Compound	Symmetry	Case	observed	Method	Remark	Result
Fm-3m SrSe(100) on P63/mmc Li3P(0001)	-	-	-	r2SCAN+rVV10 with HSE06 band edges	-	VBM of SrSe relative to Li3P -1.25 eV; CBM of SrSe relative to Li3P 0.403 eV
SrGe2F6	C2/m	-	-	r2SCAN+rVV10	-	incompressibility 37 GPa
ZnIr9Mn2	P4/mmm	-	-	DFT (r2SCAN)	-	N(EF) including spin-orbit coupling 1.00 per eV per atom; cohesive energy including spin-orbit coupling 5.60 eV atom⁻¹
ThOS	P4/nmm	conduction electrons	-	HSE06 + spin-orbit coupling	-	(S²σ/τ)_max at T = 300 K 3.1 ×10¹⁰ W/(m K² s); (S²σ/τ)_max at T = 600 K 8.5 ×10¹⁰ W/(m K² s); (S²σ/τ)_max at T = 900 K 15 ×10¹⁰ W/(m K² s)
SrMnPF	P4/nmm	-	-	DFT (r2SCAN)	-	root-mean-square displacement of Sr along one axis at 298 K 0.089 angstrom; root-mean-square displacement of Mn along one axis at 298 K 0.084 angstrom; root-mean-square displacement of P along one axis at 298 K 0.085 angstrom; root-mean-square displacement of F along one axis at 298 K 0.098 angstrom
Ca5In2Sb6	Pbam	-	-	r2SCAN+rVV10	-	elastic constant C44 22.2 GPa; elastic constant C55 16.3 GPa; elastic constant C66 30.6 GPa
AuFe2TlBr8	P-1	-	-	hybrid DFT (HSE06)	-	maximum absolute local magnetic moment on Fe (atomic-sphere integration) 3.91 μB; maximum absolute local magnetic moment on Br (atomic-sphere integration) 0.15 μB
low quartz (SiO2)	-	sulfur–vacancy complex (S_O–v_Si)	-	hybrid DFT (HSE06)	S_O–v_Si(-4) may not be converged; v_Si(-4) may not be converged	E_bind (positive if bound) for (S_O–v_Si)⁻⁴ from S_O⁰ + v_Si⁻⁴ 1.40 eV
HgZnTe2	Pmc21	-	-	r2SCAN+rVV10 shifted to the HSE06 gap	-	theoretical absorption onset relative to the band gap 0.12 eV; direct absorption edge (α = 10 μm⁻¹) 2.38 eV; direct optical absorption coefficient α at λ = 589 nm 6.7 per μm; ideal solar conversion efficiency of a 0.5 micron thick PV cell without phonon-assisted absorption 28.1 %
Al3ZnLa4	P4/mmm	-	-	DFT (r2SCAN)	-	ε2 at 3 eV excluding the intraband (Drude) term 10; ε2 at 5 eV excluding the intraband (Drude) term 4.5
monoclinic HfO2	P21/c	Sc on Hf's site next to Ti on Hf's site	-	hybrid DFT (HSE06)	shallow levels aren't counted	highest stable charge state 2 e; lowest stable charge state -3 e
BiZnSr2P	P2_1/m	hydrogen interstitial, in the growth limit that most favours this defect	-	r2SCAN+rVV10 with HSE06 band edges	-	defect formation energy at mid-gap 0.56 eV
amorphous Sc2O3	-	Br on O's site, mean over sites	-	DFT (r2SCAN)	the same calculation in HSE06 failed its lab check; a learned potential made the glass	trap level Et − Ev (+1/0) 3.81 eV; trap level Et − Ev (0/-1) 4.16 eV
BiIn7Mg4	C2/m	-	-	DFT (r2SCAN)	-	Bi 6p orbital occupancy per atom 3.5; bismuth 6p band centre (filled states only, Fermi level at zero) -2.78 eV
Cs2Cd2Te2Se	C2/m	-	-	r2SCAN+rVV10	-	avg. Bader charge (Cs) 0.78 e; avg. Bader charge (Cd) 0.64 e; avg. Bader charge (Te) -0.87 e; avg. Bader charge (Se) -1.11 e
Sr3In2Ge	Cmcm	(010) surface, ending in Sr over 2 Sr	-	DFT (r2SCAN)	-	Sr surface-atom displacement along the outward normal, referenced to the slab center -0.02 angstrom
Zn2AuTa	Fm-3m	-	-	DFT-PBEsol	-	density of states within about 0.2 eV of the Fermi energy 0.662 states/eV per atom; Fermi-surface average of vF 3.192 10⁵ m/s; G_VRH 30.64 GPa; E_Hill 86.44 GPa; elastic stiffness constant C11 189.4 GPa; elastic stiffness constant C12 147.3 GPa
CdHgZn2Te4	Amm2	-	-	DFT-PBEsol	-	lowest optical phonon frequency at Γ (imaginary shown as negative) 23.82 1/cm; directionally averaged lattice thermal conductivity κL at 300 K 2.880 W/(m·K); isotopically pure lattice thermal conductivity κ_pure at 300 K, averaged over x, y and z 2.914 W/(m·K)
skippenite (Bi2Se2Te)	-	applied [1-100]–[11-20] shear of +3.6%	unstrained Bi2Se2Te (rhombohedral tetradymite-type, R-3m): highest zone-centre phonon 159 cm⁻¹ (300 K, polarised micro-Raman)	r2SCAN+D3(BJ)	without LO-TO splitting	highest Γ-point phonon frequency 172 1/cm
Al2GaHf	Fmmm	-	-	DFT-PBEsol	-	density of states within about 0.4 eV of the Fermi energy 0.305 states/eV per atom
Si0.5Ge0.5/Si0.15625Ge0.84375 on Ge(001)	-	-	-	HSE06 + spin-orbit coupling	-	CBM of Si0.15625Ge0.84375 relative to Si0.5Ge0.5 0.366 eV; VBM of Si0.5Ge0.5 relative to Si0.15625Ge0.84375 -0.190 eV; theoretical Eg(Si0.5Ge0.5) 0.668 eV; theoretical Eg(Si0.15625Ge0.84375) 0.844 eV
Sc4As3Te	Cmmm	-	-	DFT (r2SCAN)	-	Sc–As nearest-neighbor distance 2.68 angstrom; Sc–Te nearest-neighbor distance 2.89 angstrom
Au4La3Si4	Immm	-	-	DFT (r2SCAN)	-	atomic volume 21.6 Å³/atom
Bi3Ba4NaO	I4/mcm	-	-	r2SCAN+rVV10	-	E_hull 0.0 meV/atom; E_coh 3.75 eV atom⁻¹; ρ 6.21 g/cm³; formation enthalpy with spin-orbit coupling -1.466 eV atom⁻¹
Bi2InCs3	Ibam	-	-	r2SCAN+rVV10	-	energy separation ΔE to the next valence band 0.03 eV
SnPb3S4	P4/mmm	-	-	r2SCAN+SOC	-	atomic volume 26.0 Å³/atom
TiHf3N2	Amm2	-	-	r2SCAN+DMFT at 600 K, paramagnetic	-	mass enhancement m*/m from DFT+DMFT 1.05; Sommerfeld parameter γ per f.u. in dynamical mean-field theory (DMFT) 6.4 mJ/(mol K²); highest DMFT-calculated instantaneous local moment along the quantization axis 1.48 μB; maximum persistent local magnetic moment along one axis in the paramagnetic state (DMFT) 0.05 μB; theoretical paramagnetic-phase band gap from dynamical mean-field theory 0.0 eV
L12 Ni3Pt	-	applied [110]–[001] shear of +2.4%	-	DFT (r2SCAN)	doubtful: the cells may be in different spin or electronic states, so their differences needn't come from the stated change	density of states within about 0.2 eV of the Fermi energy 1.183 states/eV per atom; Fermi-surface average of vF 2.982 10⁵ m/s; spin polarization near the Fermi level -73.88 %; elastic strain energy 1.805 meV/atom; σ_shear 2.755 GPa
B3 BeTe	-	-	-	full matrix elements in PBEsol, on HSE06's bands	-	μe from full e–ph matrix elements 600 cm² V⁻¹ s⁻¹; μp (full-matrix-element calculation) 780 cm² V⁻¹ s⁻¹
P-4m2 HgCdTe2(100) [zincblende (110)] on F-43m LiZnP(110)	-	-	-	r2SCAN+rVV10	-	work per unit area to separate the interface into two free surfaces 0.43 J m-2; minimum atom–atom distance between film and substrate 2.53 angstrom; interfacial dipole shift 0.63 eV
PdScGe	P-6m2	-	-	DFT (r2SCAN)	-	reflectance at 450 nm 46 %; reflectance at 550 nm 51 %; reflectance at 633 nm 62 %; reflectance at 650 nm 62 %
Zn2CuLa3	Cmmm	-	-	DFT (r2SCAN)	-	worst-axis resistivity scaling figure of merit ρ0 × λ 17.0 ×10⁻¹⁶ Ω m²